Computed values

We ran r²SCAN on Ba$_2$AcN$_2$I in Pc, #7 and found that its ε$_s$ is 32.
We ran PBE on Ti$_3$W$_3$Al$_2$ in R32, #155 and found that its electronic density of states near the Fermi level (within about 0.2 eV) is 1.112 states/eV per atom.
When YZrSe2 in R-3m (wavelength: 633, thickness: 10) is calculated with PBEsol, the average C$_{abs}$/V of a small sphere in water (λ = 700–1350 nm) is 3.7 μm² per μm³ and the mean interband contribution to Im ε between 800 and 2500 nm is 32.7.
We ran r2SCAN+rVV10 on HfRuSi in P-62m and found that its magnetic moment is 0.0 μB per atom.
When K$_2$ClF in P4/mmm, #123 is calculated with PBEsol, the crystallographic density D$_x$ is 2.167 g cm⁻³, the nearest-neighbor distance averaged over all atoms is 2.940 Å, the average bond length from Cl to its 6 closest atoms is 2.940 Å and the average bond length from F to its 6 closest atoms is 2.940 Å.
We ran PBE on Ta$_3$Ir$_5$ in Cmmm, #65 and found that its crystallographic density D$_x$ is 19.88 g cm⁻³, its energy relative to competing phases is 41 meV/atom, its crystal binding energy relative to isolated atoms is 8.23 eV atom⁻¹ and its DOS at E$_F$ is 0.85 per eV per atom.
When KYGeS4 in P21, #4 is calculated with r²SCAN, the average volume per atom is 26 Å³/atom.
When Cs$_2$HgO$_2$ in I4/mmm, #139 is calculated with r2SCAN+rVV10, the crystallographic density D$_x$ is 6.04 g cm⁻³, the energy relative to competing phases is -221 meV/atom and the crystal binding energy relative to isolated atoms is 2.80 eV atom⁻¹.
When PbCd$_5$Ti$_7$O$_{20}$ in P1, #1 is calculated with LDA, the crystallographic density D$_x$ is 6.62 g cm⁻³.
When Cs$_2$CuCoS$_2$Cl in I$\bar{4}$m2, #119 is calculated with r²SCAN, the magnetic moment is 0.0 μB per atom.
We ran r²SCAN on CdTi(BO$_3$)$_2$ in P312, #149 and found that its formation enthalpy is -2.5 eV atom⁻¹.
We ran SevenNet-0 (machine-learned potential) on rocksalt magnesium sulphide (ε_[110] = -1.5%, uniaxial) and found that its average volume per atom is 18 Å³/atom. Measurements on unstrained MgS (Fm-3m) find a volume of 17.61 Å³/atom (diffraction).
When AgSbTe2 in Fd-3m is calculated with r2SCAN+rVV10, the crystallographic density D$_x$ is 7.25 g cm⁻³, the energy relative to competing phases is 9 meV/atom, the crystal binding energy relative to isolated atoms is 2.84 eV atom⁻¹ and the DOS at E$_F$ is 0.21 per eV per atom. As measured, AgSbTe2 (Fm-3m) has a density of 7.12 g/cm³ (composition may be Ag19Sb29Te52).
We ran r²SCAN on Li10Hf2MoN8 in P21/m and found that its energy relative to competing phases is 40 meV/atom.
When an isolated sheet of PbPtSe$_4$ is calculated with r²SCAN, the ionization energy is 5.6 eV.
We ran r²SCAN on SrBe(CN$_2$)$_2$ in I$\bar{4}$2d, #122 and found that its magnetic moment is 0.0 μB per atom.
We ran HSE06 on LiAl(CN$_2$)$_2$ in C2/m, #12 and found that its calculated bandgap is 4.8 eV.
When CeRu6B4 in P-6, #174 is calculated with r²SCAN, the crystallographic density D$_x$ is 9.69 g cm⁻³, the energy relative to competing phases is 240 meV/atom, the crystal binding energy relative to isolated atoms is 6.27 eV atom⁻¹ and the DOS at E$_F$ is 0.84 per eV per atom.
We ran PBEsol on ordered W$_{0.5}$Mo$_{0.5}$C in Imm2, #44 and found that its unit cell dimension a is 2.896 Å, its unit cell dimension b is 5.632 Å, its c lattice constant is 5.015 Å, its crystallographic density D$_x$ is 12.34 g cm⁻³ and its nearest-neighbor distance averaged over all atoms is 2.184 Å.
When Mg$_2$ScCr$_3$O$_8$ in C2, #5 is calculated with r²SCAN, the average volume per atom is 11 Å³/atom.
When anhydrite (CaSO4) in Cmcm is calculated with PBEsol (remark: without LO-TO splitting), the maximum zone-center phonon frequency (no LO-TO splitting) is 1103 cm⁻¹. Measurements on it find a highest zone-centre phonon of 1160 cm⁻¹ (Raman).
When zirconium thallium carbide MAX phase is calculated with r²SCAN, the magnetic moment is 0.0 μB per atom.
When rocksalt calcium sulphide in Fm$\bar{3}$m, #225 is calculated with GW (G0W0@PBE), the calculated bandgap is 4.0 eV. As measured, it has a band gap of 4.43 eV.
We ran PBEsol on lithium barium fluoride in Pm$\bar{3}$m, #221 (at 4 GPa) (remark: without LO-TO splitting) and found that its maximum zone-center phonon frequency (no LO-TO splitting) is 437 cm⁻¹.
We ran PBEsol on a V$_\text{Pt}$[0] center (site 1 of 4) in ordered PtSi$_{0.25}$Ge$_{0.75}$ in Pm, #6 (32-atom host supercell, chemical potentials taken from the elemental phases) and found that its formation energy is 1.2 eV.
We ran r2SCAN+U on Cu$_2$Ni$_3$O$_8$ in C2/m, #12 and found that its magnetic moment is 0.0 μB per atom.
We ran PBEsol on YScN$_2$ in P3m1, #156 and found that its bulk modulus is 141 GPa.
We ran r2SCAN+rVV10, averaged at 300 K on LiCrTe$_2$ in P$\bar{3}$m1, #164 and found that its average hole effective mass is 0.58 mₑ.
We ran r²SCAN on NdCuOTe in P4/nmm and found that its average volume per atom is 20 Å³/atom.
When Pb$_2$ThO$_4$ in I4/mmm, #139 is calculated with HSE06, the average volume per atom is 19 Å³/atom.
We ran PBE on GaAl2Sb2As in I-4m2 and found that its average volume per atom is 28 Å³/atom.
We ran AM05 on Sr3Zr2TiO9 in Cmmm and found that its hole conductivity effective mass (directional harmonic mean) is 1.394 mₑ.